{"formula": "cadmium plutonium oxide (Cd₃PuO₆)", "sg": "No. 148", "xc": "r²SCAN", "average volume per atom [A^3/atom]": 14.5}
{"formula": "Hg₆STe₅", "sg": "No. 156", "xc": "SCAN+rVV10", "average volume per atom [A^3/atom]": 32.4}
{"formula": "V-W compound V₃W₅", "sg": "No. 229", "case": "ε_biax = +1.5% in the (110) plane", "xc": "PET-OMat-S (machine-learned potential)", "average volume per atom [A^3/atom]": 15.3}
{"formula": "Ni9O14", "sg": "C2/m", "xc": "r2SCAN+U", "average volume per atom [A^3/atom]": 10.2}
{"formula": "Mn-Co compound Mn₅Co", "sg": "No. 65", "xc": "r²SCAN", "average volume per atom [A^3/atom]": 13.6}
{"formula": "ordered Cr₂Ga₀.₅Al₀.₅", "sg": "No. 123", "xc": "r²SCAN", "average volume per atom [A^3/atom]": 13.4}
{"formula": "zinc-blende ZnSe", "sg": "No. 216", "case": "+3% axial strain in the [001] direction", "xc": "Stillinger-Weber (force field)", "average volume per atom [A^3/atom]": 23.0, "lab value": "unstrained ZnSe (F-43m): volume 22.76 Å³/atom (diffraction)"}
{"formula": "ordered NaMg₂In₀.₈Ga₀.₂Te₄", "sg": "No. 82", "xc": "r2SCAN+rVV10", "average volume per atom [A^3/atom]": 35.0}